DFT results

| compound | space group | case | experimental value | method | remark | result |
|---|---|---|---|---|---|---|
| Zr2SF | P63/mmc | - | - | PBE | - | calculated density 5.90 g/cm^3; energy relative to the most stable decomposition products 485 meV per atom; atomization energy per atom 5.67 eV atom⁻¹; DOS at the Fermi level 0.58 per eV per atom |
| Mo4SeTe7 | Pm | - | - | SCAN | doubtful | average electron effective mass 0.51 m₀ |
| VZrCSi | P4/mmm | - | - | MACE-MPA-0 (machine-learned potential) | - | bulk modulus B_0 124 GPa |
| L12 Pt3Ag | Pm-3m | - | - | PBEsol | without LO-TO splitting | top zone-centre optical mode 205 cm-1 |
| Ag | Fm-3m | under biaxial strain of +1.5% in the (001) plane, other dimensions fixed | - | PBE | - | ρλ figure of merit for basal-plane transport 8.806 10⁻¹⁶ Ω m²; c-axis resistivity scaling figure of merit (ρ_0λ) 8.813 10⁻¹⁶ Ω m²; strain energy 4.427 meV per atom; average in-plane normal stress (+ tensile, − compressive) 2.620 GPa |
| Ac4Ni3O9 | I4mm | - | - | r2SCAN | - | largest atom-resolved magnetic moment 1.49 μ_B; volume magnetization μ_0M 0.00 T; energy advantage of parallel spin alignment over the best alternative arrangement -98 meV per magnetic atom |
| rhombohedral BaTiO3 | R3m | at 5 GPa | BaTiO3 (R3m) at ambient pressure: volume = 12.83 Å³/atom (diffraction) | PET-OMAD-S (machine-learned potential) | - | V/N 12.3 Å³ per atom |
| LaMoRu4Ge3 | I4mm | - | - | r2SCAN | - | computed E_g 0.00 eV |